Laboratory data

## Ag3SbS3 (pyrargyrite, R3c, hexagonal axes, 42 atoms per cell, 299 K, X-ray diffraction)
Experimental results
unit cell volume: 922 Å³

## UAl3Ni2 (P6/mmm, Z = 1)
Experimental results
unit cell volume: 94 Å³

## YbMo6Se8 (rhombohedral, R-3, 45 atoms per cell, hexagonal axes)
Experimental results
unit cell volume: 936 Å³

## PH3O4 (P212121, Z = 8, 295 K, diffraction)
Experimental results
unit cell volume: 570 Å³

## Nd3Os4Ge13 (Pr3Rh4Sn13 type, Pm-3n, 40 atoms per cell)
Experimental results
unit cell volume: 749 Å³

## Sc3Si3Ni2 (Cmcm, 32 atoms per cell, diffraction)
Experimental results
unit cell volume: 506 Å³

## UGa5Ni (HoGa5Co type, P4/mmm, 7 atoms per cell)
Experimental results
unit cell volume: 122 Å³

## FeSi (cubic B20, P213, 8 atoms per cell, 300 K, powder x-ray diffraction)
Experimental results
unit cell volume: 90 Å³